First-principles data

With r2SCAN+rVV10, we obtain for La5BiSb4 (Immm) a La 5d projected DOS at the Fermi level (states/eV per La atom) of 0.066, a La 4f projected DOS at the Fermi level (states/eV per La atom) of 0.018, a Bi 6s projected DOS at the Fermi level (states/eV per Bi atom) of 0.00, a Bi 6p projected DOS at the Fermi level (states/eV per Bi atom) of 0.077, a Sb 5s projected DOS at the Fermi level (states/eV per Sb atom) of 0.00 and a Sb 5p projected DOS at the Fermi level (states/eV per Sb atom) of 0.060.
With r2SCAN+rVV10, we obtain for CoAlCrBSe6 (P-1) a V/N of 19.9 Å³/atom.
With r2SCAN, we obtain for CePm2SmN4 (P2/m, monoclinic) a formation energy from the elements of -1.71 eV per atom.
Calculations on Sr2Ag3ZnIn4 (P-4m2, tetragonal) with r2SCAN yield an occupation n_4d per Ag atom of 9.8, a centroid of the occupied Ag 4d PDOS (E_F = 0) of -5.14 eV, an occupation n_3d per Zn atom of 10, a centroid of the occupied Zn 3d PDOS (E_F = 0) of -7.42 eV, an occupation n_5s per In atom of 1.5 and a centroid of the occupied In 5s PDOS (E_F = 0) of -5.51 eV.
Calculations on thallium cadmium triiodide (TlCdI3) (Pnma, orthorhombic) with r2SCAN+rVV10 yield a bulk modulus of 23 GPa.
Calculations on HgIn3Br3 (R-3, rhombohedral) with r2SCAN+rVV10 yield a ⟨V_Bader⟩(Hg) of 34.5 Å3, a ⟨V_Bader⟩(In) of 26.8 Å3 and a ⟨V_Bader⟩(Br) of 36.5 Å3.
Calculations on La2RhCuB2N2 (P-4m2, tetragonal) with PBEsol yield an average DOS within approximately ±0.2 eV of the Fermi level of 0.412 states/eV per atom, a Voigt–Reuss–Hill shear modulus of 70.75 GPa, a Young's modulus (Voigt–Reuss–Hill average) of 185.7 GPa, an elastic stiffness constant C11 of 232.3 GPa, an elastic stiffness constant C12 of 143.8 GPa and an elastic stiffness constant C13 of 117.3 GPa.
With r2SCAN+U, we obtain for Co2Te3O8 (C2/c, monoclinic) (remark: without LO-TO splitting) a highest phonon wavenumber at q = 0 (without LO–TO splitting) of 748 cm⁻¹. Experiment gives it a highest zone-centre phonon of 756 cm⁻¹ (powder, Raman in a diamond anvil cell).
Calculations on V2Ru (P-3m1, trigonal) with LDA yield an average DOS within approximately ±0.2 eV of the Fermi level of 0.580 states/eV per atom.
With r2SCAN, we obtain for Y2PtIn (P4/mmm, tetragonal) a worst-axis resistivity scaling figure of merit ρ_0 × λ of 15.2 ×10⁻¹⁶ Ω m².
With HSE06, we obtain for NaAg(CO3)2 (R-3, rhombohedral) a calculated direct gap E_g^dir of 1.34 eV.
With HSE06 + SOC, we obtain for holes in lithium hexatitanate (Li2Ti6O13) (C2/m, monoclinic) (remark: The holes are so heavy that they may hop rather than move in bands, which the calculation assumes) a maximum S²σ/τ at 300 K of 8.8 ×10¹⁰ W/(m K² s).
Calculations on P substituting for Se (site 2 of 5) in Sn4S3Se5 (P3m1) (1 in 15) with optB88-vdW yield a M_tot per cell of 1 μ_B and a maximum local spin moment of 0.448 μ_B.
With RPBE, we obtain for Fe2Co3Ga(10-14) surface (P-3m1, trigonal) a DFT (RPBE) adsorption energy for O* of -0.424 eV.
With r2SCAN shifted to the HSE06 gap, we obtain for magnesium metasilicate (MgSiO3) (Pna2_1, orthorhombic) a threshold energy for direct absorption of 1 per micrometer of 7.18 eV, a calculated onset energy in excess of the band gap E_g of 0.42 eV, a threshold energy for direct absorption of 10 per micrometer of 8.20 eV, a direct absorption coefficient at 589 nm of 0.00 per μm and an ideal solar cell efficiency η (thickness L = 0.5 μm, direct absorption) of 0.0 %.
With r2SCAN, we obtain for MgZnS2 (Pna2_1, orthorhombic) (temperature: 600 K) an a-axis phonon thermal conductivity κ_ph of 5.5 W m-1 K-1, a κ_lat (b axis) of 5.7 W m-1 K-1 and a κ_L along c of 6.2 W m-1 K-1.
Calculations on electrons in Sc3SnB (Pm-3m, cubic) with r2SCAN + SOC (remark: The undoped crystal's own electrons and holes change the coefficient by 10 μV/K or more up to 10²¹ per cm³ at 300 K, up to 10²¹ at 600 K and up to 10²¹ at 900 K, and the second set's often at heavier doping and lower temperature too. Those values, of which some even have their sign reversed, hang on the overlap, and on giving electrons and holes the same relaxation time. r2SCAN can close a real gap. HSE06 gives these bands no gap) yield a S at carrier concentration 1e+18 cm⁻³ and T = 300 K of 36 uV/K, a S at carrier concentration 1e+19 cm⁻³ and T = 300 K of 36 uV/K, a S at carrier concentration 1e+20 cm⁻³ and T = 300 K of 35 uV/K and a S at carrier concentration 1e+21 cm⁻³ and T = 300 K of -17 uV/K.
With r2SCAN, we obtain for KInTe2 (I4/mcm, tetragonal) a formation energy from the elements of -0.90 eV per atom.
With r2SCAN, we obtain for cobalt monosilicide (CoSi) (Pnma, orthorhombic) a formation energy from the elements of -0.43 eV per atom. When CoSi (FeSi type, P213) is measured, the formation enthalpy is -24 kcal/mol, or -0.52 eV/atom.
Calculations on Pd4ZnCuAl2 (Cmmm, orthorhombic) with vdW-DF-cx (remark: doubtful: it includes the strain energy of another functional's geometry) yield a formation energy from the elements of -0.71 eV per atom.
Calculations on GaCr2O6 (P4_2/mnm, tetragonal) with HSE06 yield a size of the largest magnetic moment inside any chromium atomic sphere of 1.64 μ_B and a size of the largest magnetic moment inside any oxygen atomic sphere of 0.23 μ_B.
Calculations on a substitutional Cl impurity at the O site in C20H14O2 (P-1, triclinic) (Δμ from equilibrium with the host's decomposition products) with r2SCAN+rVV10 with HSE06 band edges (remark: further charges may be stable) yield a formation energy ΔE_f with the Fermi level at the center of the bandgap of 0.88 eV.
With r2SCAN, we obtain for NaLiMnS2 (P1, triclinic) a maximum local spin moment of 4.292 μ_B.
Calculations on Mo2IrNi (Pmmm) with vdW-DF yield an average DOS within approximately ±0.2 eV of the Fermi level of 0.821 states/eV per atom and a mean magnitude of the group velocity on the Fermi surface of 3.583 10⁵ m/s.